Computed values

At the r²SCAN with spin–orbit coupling level, conduction electrons in CdAg$_{2}$GeO$_{4}$ (I$\bar{4}$) (remark: The undoped crystal's own electrons and holes change the coefficient by 10 μV/K or more up to 10¹⁹ per cm³ at 300 K, up to 10²⁰ at 600 K and up to 10²⁰ at 900 K, and the second set's often at heavier doping and lower temperature too. Those values hang on the overlap, and on giving electrons and holes the same relaxation time. r2SCAN can close a real gap. HSE06 gives these bands a gap of 0.83 eV) shows a Seebeck coefficient S at T = 900 K and doping concentration 1e+18 cm⁻³ of -58 μV K⁻¹, a Seebeck coefficient S at T = 900 K and doping concentration 1e+19 cm⁻³ of -60 μV K⁻¹ and a Seebeck coefficient S at T = 900 K and doping concentration 1e+20 cm⁻³ of -75 μV K⁻¹.
At the r2SCAN meta-GGA level, Mn$_{4}$CrTa$_{5}$ (P4/mmm) shows a N_5d(E$_{F}$) of Ta in states/(eV·Ta atom) of 0.16, a N_3d(E$_{F}$) of Cr in states/(eV·Cr atom) of 0.69 and a N_3d(E$_{F}$) of Mn in states/(eV·Mn atom) of 0.27.
At the r²SCAN+U level, SnIn$_{2}$NiO$_{6}$ (R3) shows a Ni RMS displacement per axis at 298 K of 0.067 angstrom, an In RMS displacement per axis at 298 K of 0.064 angstrom, a Sn RMS displacement per axis at 298 K of 0.058 angstrom and an O RMS displacement per axis at 298 K of 0.073 angstrom.
According to phonons alone in r²SCAN, at 300 K, Dy3CuO (Cmcm) has a r2SCAN electron mean free path at 300 K, including any spin-orbit correction of 3.5 nm and a phonon-limited electrical resistivity at 300 K of 66.12 uOhm cm.
At the r2SCAN meta-GGA level, Zn$_{6}$TiHf$_{2}$ (P6/mmm) shows an average Bader volume of Hf of 15.4 Å³, an average Bader volume of Ti of 12.3 Å³ and an average Bader volume of Zn of 16.9 Å³.
According to r²SCAN+rVV10 with HSE06 band edges, the Al$_\text{Zn}$ defect in Zn$_{2}$HgTe$_{3}$ (Cc) (4a site (0.0, 0.42, 0.0), most favorable growth conditions for the defect) has a defect formation energy of the +1 charge state for E$_{F}$ at the valence band edge of -0.47 eV and a defect formation energy of the 0 charge state for E$_{F}$ at the valence band edge of 0.96 eV.
According to optB88-vdW, Ru$_{2}$Si (Fm$\bar{3}$m) (under 8 GPa) has a lowest zone-center optical phonon frequency (negative if imaginary) of 201.9 cm-1.
At the TM level, RbBr$_{3}$ (R$\bar{3}$m) shows a V/N of 51.2 A^3/atom.
According to r2SCAN meta-GGA, Ga on Sn's site next to Na on Sn's site in alpha-SnO (P4/nmm) has a pair binding energy (energy released on pairing) for Ga$_\text{Sn}^{-1}$ + Na$_\text{Sn}^{-1}$ ⇌ (Ga$_\text{Sn}$–Na$_\text{Sn}$)$^{-2}$ of -0.09 eV.
At the HSE06 hybrid DFT level, Sr3CaS4 (Cmmm) shows a computed minimum vertical gap between the valence and conduction bands of 3.43 eV and a computed E$_{g}$ (with SOC) of 3.40 eV.
At the r2SCAN meta-GGA level, Zn$_{2}$AuRh (I4/mmm) shows a ħω_p (intraband, unscreened) of 6.71 eV, a minimum unscreened ħω_p over polarizations of 5.77 eV, a plasmonic quality factor −ε$_{1}$/ε$_{2}$ at 633 nm of 0.37, an absorptance averaged over the solar spectrum in the opaque limit of 38 %, a light transmittance τ$_{v}$ of a 10 nm layer of 35 % and a width of the hyperbolic frequency range of 0.00 eV.
According to HSE06 hybrid DFT, Rh$_{2}$BaAs (R$\bar{3}$m) has a C$_{13}$ of 37.93 GPa, a C$_{33}$ of 112.9 GPa, a C$_{44}$ of 9.64 GPa, a ν$_{VRH}$ of 0.361, a longitudinal acoustic velocity (polycrystalline average) of 3.777 km/s and an aggregate shear-wave velocity V$_{S}$ of 1.762 km/s.
According to r2SCAN meta-GGA, Fe$_{3}$CrNb$_{2}$ (P6$_{3}$/mmc) has an elastic constant C$_{11}$ of 313 GPa, an elastic constant C$_{12}$ of 136 GPa, an elastic constant C$_{13}$ of 89.3 GPa, an elastic constant C$_{33}$ of 307 GPa and an elastic constant C$_{44}$ of 71.0 GPa.
According to r2SCAN meta-GGA, Sb3AlN3As (Pm) (remark: without LO-TO splitting) has a maximum zone-center phonon frequency (no LO-TO splitting) of 732 cm-1.
According to r2SCAN meta-GGA, Pd$_{2}$HfSr (P4/mmm) has a lattice parameter along the a axis of 3.405 angstrom and a cell length c of 7.473 angstrom.
At the PET-OMAD-S (machine-learned potential) level, Cd$_{2}$NH (R$\bar{3}$m) shows a lowest zone-center optical phonon frequency (negative if imaginary) of -399.4 cm-1.
At the HSE06 with spin–orbit coupling level, conduction electrons in SnAs$_{4}$Te$_{7}$ (P$\bar{3}$m1) shows a Seebeck coefficient S at T = 300 K and doping concentration 1e+18 cm⁻³ of -173 μV K⁻¹, a Seebeck coefficient S at T = 300 K and doping concentration 1e+19 cm⁻³ of -108 μV K⁻¹ and a Seebeck coefficient S at T = 300 K and doping concentration 1e+20 cm⁻³ of -67 μV K⁻¹.
According to r²SCAN+rVV10, the 99Ru Mössbauer spectrum of C11H9F3RuS (P-1) has an isomer shift at Ru nuclei with respect to a metallic Ru absorber of -0.60 mm/s, a quadrupolar coupling constant at the Ru nucleus of 0.89 mm/s, an EFG V$_{zz}$ (Ru) of 11.4 ×10²¹ V/m² and an asymmetry parameter η of the Ru EFG tensor of 0.17.
At the DFT (PBEsol) level, a neutral Ta-on-Eu antisite in EuTa2O6 (P4/mmm) (36-atom cell) shows an average nearest-neighbor outward relaxation at the defect site of -0.106 angstrom and a largest displacement magnitude among host-lattice atoms of 0.352 angstrom.
At the r²SCAN+rVV10 level, Rb2TeI4 (I4/mmm) shows a computed bandgap energy of 1.64 eV.
At the r²SCAN+rVV10 with HSE06 band edges level, I4/mmm Hf3Te2(001) on P63/mmc BN(0001) (remark: this method failed a lab check: a barrier's change between two metals on one substrate) shows a Schottky barrier to the conduction band of 2.83 eV and a Schottky barrier to the valence band of 2.69 eV.
At the r²SCAN with spin–orbit coupling level, conduction electrons in TaCu$_{3}$TeSe$_{2}$S (Cm) shows a maximum PF/τ at 300 K of 15 ×10¹⁰ W/(m K² s), a maximum PF/τ at 600 K of 28 ×10¹⁰ W/(m K² s) and a maximum PF/τ at 900 K of 33 ×10¹⁰ W/(m K² s).
According to r2SCAN meta-GGA, ScSi/Si(111), with Te segregation has an interfacial energy γ of 0.96 J m-2.
At the r²SCAN+U level, VMg$_{5}$O$_{6}$ (P$\bar{3}$m1) shows an energy gain ΔE of the spin-spiral (SS) state vs. the lowest collinear state of 10.3 meV per magnetic atom, a spin-spiral rotation angle per unit length of 806 ° per nm, a spin-spiral period length 2π/q of 4 angstrom and a deviation from collinearity of the nearest mutually rotated spins in the spin spiral of 60 degrees.
According to r²SCAN+rVV10, Ca$_{6}$As$_{3}$O (Cmc2$_{1}$) has a net magnetic moment μ of 0.07 μB/atom.
At the r2SCAN meta-GGA level, Sn$_{17}$Ge$_{2}$ (P1) (NSP calculation) shows a mass per unit volume of 5.30 g/cm3.
At the r2SCAN meta-GGA level, ThFe2B2 (Fddd) shows a mass per unit volume of 9.54 g/cm3, an energy above the lowest-energy combination of other phases of 80 meV per atom, a cohesive energy (E$_{coh}$) of 5.79 eV per atom and a DOS at E$_{F}$ of 0.35 per eV per atom.
At the PET-OMat-S (machine-learned potential) level, Ti2NbCo6Ni3 (R3m) (+1% biaxial strain in the (11-20) plane) shows an E$_{strain}$ of 2.557 meV per atom and an average in-plane stress (tensile positive) of 3.422 GPa.
According to HSE06 hybrid DFT, AgSrO$_{2}$ (P4/mmm) has a bulk modulus K of 102 GPa.
According to r2SCAN meta-GGA, PtB (P$\bar{3}$m1) has an ε$_{2}$ at 0.5 eV excluding the intraband (Drude) term of 6.3, an ε$_{2}$ at 0.75 eV excluding the intraband (Drude) term of 21, an ε$_{2}$ at 1 eV excluding the intraband (Drude) term of 30, an ε$_{2}$ at 1.25 eV excluding the intraband (Drude) term of 20, an ε$_{2}$ at 1.5 eV excluding the intraband (Drude) term of 19 and an ε$_{2}$ at 2 eV excluding the intraband (Drude) term of 26.
According to DFT-LDA, Al$_{2}$CdSe$_{4}$ (I$\bar{4}$2m) (keeping the CuAl$_{2}$Se$_{4}$ lattice) has a computed minimum direct band gap of 1.962 eV. When unstrained Al2CdSe4 (I-4) is measured, the band gap is 2.95 eV (single crystal, 295 K, transmittance and reflectance).
According to DFT (PBEsol), GaCdSbS (R3m) (under biaxial strain of -0.8% in the (11$\bar{2}$0) plane) has a V/N of 26.3 A^3/atom.